Simulation summary

crystal	symmetry	case	functional	remark	top zone-centre optical mode [1/cm]	experiment
NiIn4	Pm-3m	-	PBEsol	without LO-TO splitting	284	-
monoclinic C₆N₄	#14	-	HSE06+D3(BJ)	without LO-TO splitting	2390	-
pyrite-type SiO₂	-	-	LDA	without LO-TO splitting	822	SiO2 (rutile (stishovite), P42/mnm): highest zone-centre phonon = 967 cm⁻¹ (Raman scattering)
Ag5FCl4	I4/mmm	-	PET-MAD-S 1.6+D3(BJ) (machine-learned potential)	without LO-TO splitting	241	-
rhombohedral CsCu₂BiCl₆	#148	ε_[0001] = -1%, uniaxial	PBEsol	without LO-TO splitting	279	-
cubic CoO	#225	-	optB86b-vdW	without LO-TO splitting	377	highest zone-centre phonon = 363.1 cm⁻¹ (distorted rocksalt, antiferromagnetic, single crystal, 8 K, infrared reflectivity)
SrGa12O19	P63/mmc	-	r²SCAN	has imaginary modes; without LO-TO splitting	771	-
orthorhombic CaYCuSe₃	#63	-	r²SCAN	without LO-TO splitting	218	-